{"formula": "CsGdP4O12", "sg": "P21/c", "xc": "r2SCAN", "saturation magnetisation μ_0M_s [T]": 0.33}
{"formula": "CH3KN2O", "sg": "Pbca, No. 61", "xc": "r²SCAN+rVV10", "bulk/shear modulus ratio": 2.14, "speed of sound (longitudinal) [km/s]": 4.58, "vt [km/s]": 2.46, "mean sound velocity vm [km/s]": 2.75, "Debye temperature (ΘD) [K]": 374, "κph,min [W/m-K]": 1.1}
{"formula": "Sc2Co3Pt", "sg": "P63/mmc, No. 194", "xc": "r2SCAN", "bare intraband plasma frequency ħω_p [eV]": 3.28, "minimum Drude plasma frequency over polarization directions [eV]": 3.12, "lowest volume plasmon energy Ep [eV]": 9.32, "−Re(ε)/Im(ε) at a wavelength of 633 nm": 0.13, "solar-weighted absorptance of an optically thick sample [%]": 40, "daylight transmittance of a 10 nm film [%]": 21}
{"formula": "CaScAu2Ga2", "sg": "P-3m1", "xc": "PET-OMAD-S (machine-learned potential)", "lowest q = 0 optical phonon frequency ν_opt (minus sign if imaginary) [1/cm]": 63.48}
{"formula": "SrAu2P4", "sg": "Fddd", "xc": "r²SCAN+SOC", "remark": "The undoped crystal's own electrons and holes change the coefficient by 10 μV/K or more up to 10¹⁸ per cm³ at 300 K, up to 10¹⁹ at 600 K and up to 10²⁰ at 900 K, and the second set's often at heavier doping and lower temperature too. Those values hang on the gap, and on giving electrons and holes the same relaxation time. r2SCAN usually makes a gap too narrow. HSE06 gives these bands a gap of 0.45 eV", "intrinsic σ/τ along c at room temperature [×10¹⁸ per Ω m s]": 0.016, "intrinsic σ/τ along c at 600 K [×10¹⁸ per Ω m s]": 0.25, "intrinsic σ/τ along c at 900 K [×10¹⁸ per Ω m s]": 0.70}
{"formula": "AuAg", "sg": "Pmma, No. 51", "xc": "PET-MAD-S 1.6 (machine-learned potential)", "V/N [Å^3/atom]": 17.7}
{"formula": "potassium zirconate", "sg": "Pnma, No. 62", "xc": "r2SCAN", "energy above the convex hull [meV/atom]": 0.0, "atomization energy per atom [eV/atom]": 5.34, "crystallographic density Dx [g/cm³]": 3.38, "experiment": "density = 3.3 g/cm³ (single crystal, X-ray density, X-ray diffraction)"}
{"formula": "β-Al0.25In0.5Ga1.25O3/β-Al1.5In0.25Ga0.25O3 heterostructure, pseudomorphic on β-Ga2O3(010)", "xc": "a dielectric-dependent hybrid+SOC", "ΔEc (β-Al1.5In0.25Ga0.25O3 relative to β-Al0.25In0.5Ga1.25O3) [eV]": 1.30, "calculated bandgap of β-Al0.25In0.5Ga1.25O3 [eV]": 4.58, "calculated bandgap of β-Al1.5In0.25Ga0.25O3 [eV]": 6.18}
{"formula": "CaGaH5", "sg": "F-43m", "xc": "r2SCAN", "hole effective mass (harmonic mean over directions) [m0]": 0.476}
{"formula": "LiTlCa2Cl6", "sg": "R3, No. 146", "xc": "r²SCAN+rVV10", "V/N [Å^3/atom]": 26.6}
{"formula": "La2Ni3GaGe4", "sg": "P-4m2, No. 115", "xc": "r2SCAN", "4p-projected local density of states at the Fermi level per eV per germanium atom": 0.26}
{"formula": "Hf2Zr2N3", "sg": "I4/mmm, No. 139", "xc": "r2SCAN", "ρph(300 K) in the ab plane [μΩ cm]": 46.89, "phonon-limited electrical resistivity ρc at room temperature [μΩ cm]": 39.72, "e-ph coupling constant": 0.822, "electron mean free path (EMFP) at room temperature [nm]": 3.883}
{"formula": "rhodochrosite (manganese(II) carbonate)", "sg": "R-3c, No. 167", "case": "at T = 300 K", "xc": "r²SCAN+U", "phononic part of the thermal conductivity for heat flow along the crystallographic a axis [W/m-K]": 6.7, "κph ∥ b [W/m-K]": 6.7, "κph ∥ c [W/m-K]": 6.6, "experiment": "thermal conductivity = 3.85 W/(m K) (polycrystal, 97% dense, 304 K, measured on a machined disk)"}
{"formula": "CrPd12Sb3", "sg": "P4/mmm, No. 123", "xc": "r2SCAN", "mean atoms-in-molecules (AIM) charge on Cr [e]": 0.95, "mean atoms-in-molecules (AIM) charge on Pd [e]": -0.24, "mean atoms-in-molecules (AIM) charge on Sb [e]": 0.66}
{"formula": "Rb2LiTiBr6", "sg": "C2/m, No. 12", "xc": "HSE06", "calculated electronic band gap [eV]": 2.40}
{"formula": "scandia", "sg": "Pnma, No. 62", "case": "ISPIN = 1", "xc": "r2SCAN", "enthalpy of formation [eV/atom]": -3.78, "experiment": "Sc2O3 (cubic, Ia-3): formation enthalpy = -1909 kJ/mol"}